compound & method & unit-cell volume \\
\hline
SrH12Br2O6 (P321, Z = 1, 291 K, diffraction) & experiment & 242.4 Å³, or 11.54 Å³ per atom \\
MnF2 (tetragonal, distorted rutile, P42/mnm, 6 atoms per cell) & experiment & 78.61 Å³, or 13.10 Å³ per atom \\
C10H6BrNO2 (P-1, 40 atoms per cell, 122 K, diffraction) & experiment & 474.3 Å³, or 11.86 Å³ per atom \\
SiO2 (alpha-quartz, P3121, 9 atoms per cell, powder XRD) & experiment & 113 Å³, or 12.55 Å³ per atom \\
KH3F4 (R-3c, hexagonal axes, 48 atoms per cell, diffraction) & experiment & 569.3 Å³, or 11.86 Å³ per atom \\
NpN (NaCl type, Fm-3m, 8 atoms per cell) & experiment & 116.7 Å³, or 14.59 Å³ per atom \\
CoAl2O4 (spinel, Fd-3m, 56 atoms per cell, normal spinel) & experiment & 532.8 Å³, or 9.51 Å³ per atom \\
Ba3Al2P6H6O18 (R-3, hexagonal axes, Z = 6, 293 K, diffraction) & experiment & 2635 Å³, or 12.55 Å³ per atom \\
Y2O3 (Ia-3, Z = 16) & experiment & 1191 Å³, or 14.89 Å³ per atom \\
C10H8Br2CdN2 (Pban, 46 atoms per cell, 293 K, diffraction) & experiment & 577.4 Å³, or 12.55 Å³ per atom \\
Mn3TeO6 (rhombohedral, R-3, hexagonal axes, 60 atoms per cell, ceramic, hexagonal setting, diffraction) & experiment & 726.8 Å³, or 12.11 Å³ per atom \\
NiIn (CsCl type, Pm-3m, 2 atoms per cell) & experiment & 29.76 Å³, or 14.88 Å³ per atom \\